compound & space group & system & theory & calculated band gap [eV] & experiment \\
\hline
AlInMgSeS$_{3}$ & P1, no. 1 & - & r²SCAN & 2.7 & - \\
Sc$_{2}$PtS$_{4}$ & P-1, no. 2 & - & r²SCAN+rVV10 & 0.6 & - \\
Ni$_{2}$CuCa$_{2}$ & Immm, no. 71 & - & HSE & 0.0 & - \\
silver arsenide & Pm-3m, no. 221 & - & HSE & 0.0 & - \\
AlB2-type Ga$_{2}$Ba(11-20) surface & - & film thickness 17.5 Å & r²SCAN+rVV10 & 0.0 & - \\
In$_{3}$ScTe$_{6}$ & R3, no. 146 & - & HSE & 0.5 & - \\
Cs$_{2}$Mg$_{2}$SbBi & P4mm, no. 99 & - & PBEsol+D3(BJ) & 0.7 & - \\
rhombohedral B4C & R-3m & - & B3LYP & 3.1 & band gap = 2.09 eV (optical measurements) \\
Au$_{2}$CaSiSTe$_{3}$ & Cm, no. 8 & - & GW (G₀W₀@r²SCAN) & 1.4 & - \\
PbScO$_{5}$As & C2/c, no. 15 & - & r²SCAN & 3.8 & - \\
ordered Sc$_{0.25}$Al$_{0.75}$N & P3m1, no. 156 & - & DD-RSH-CAM & 5.0 & - \\
C$_{18}$H$_{14}$Cl$_{2}$OTi & P-1, no. 2 & - & r²SCAN+rVV10 & 2.4 & - \\
SnKP & P6$_{3}$mc, no. 186 & - & HSE & 1.5 & - \\
GeSi$_{4}$C$_{2}$ & R3m, no. 160 & +1.5% (0001) biaxial strain, out-of-plane dimension fixed & GGA-PBEsol & 0.0 & - \\
scandium zirconate & P1, no. 1 & - & HSE & 5.8 & - \\
potassium calcium bromide & Pnma, no. 62 & - & HSE & 6.0 & - \\
nitrogen & P-1, no. 2 & uniaxially strained by +0.75% along [010] & PBEsol+D3 & 6.6 & N2 (Pa-3): optical gap = 8.5 eV (film, 6 K, VUV absorption) \\
ScLiSi & F-43m, no. 216 & - & r²SCAN & 0.9 & - \\
Nb$_{3}$BrCl$_{7}$ & Cm, no. 8 & - & HSE & 1.0 & - \\
AgTl$_{2}$CsCl$_{4}$ & Cmcm, no. 63 & - & r²SCAN+rVV10 & 3.0 & - \\
C$_{6}$H$_{14}$N$_{4}$O$_{8}$S$_{2}$ & Cc, no. 9 & - & HSE & 4.7 & - \\
SnMnZnO$_{4}$ & P4$_{1}$22, no. 91 & - & r²SCAN+U & 0.9 & - \\
NaRbTeO$_{4}$ & P6$_{3}$, no. 173 & - & HSE & 4.6 & - \\
HgTl$_{2}$SiSe$_{4}$ & I-42m, no. 121 & under +2.4% shear between [110] and [001] & HSE & 1.5 & - \\
scandium(III) sulfide & Fddd, no. 70 & ε$_{biax}$ = +1.2% in the (001) plane & HSE & 2.0 & unstrained Sc2S3 (Fddd): band gap = 2.78 eV \\
CdZn$_{2}$LaMg & I-4m2, no. 119 & in the MgLaZn$_{2}$In lattice & HSE & 0.0 & - \\
Sn$_{2}$ZnTi$_{6}$ & P-62m, no. 189 & - & HSE12s & 0.0 & - \\
Co2ZrGe2 & I4/mmm & +1.6% biaxial strain in the (110) plane, other dimensions held & HSE & 0.0 & - \\
CoAcF$_{6}$ & C2/m, no. 12 & - & HSE & 4.2 & - \\
Ti$_{3}$Te$_{5}$ & P-1, no. 2 & - & HSE & 0.0 & - \\
Ag$_{2}$Mg$_{3}$Sr & P6/mmm, no. 191 & - & r²SCAN & 0.0 & - \\
HfZn$_{2}$O$_{4}$(010) surface & Pbam, no. 55 & film thickness 4.8 Å & HSE & 4.5 & - \\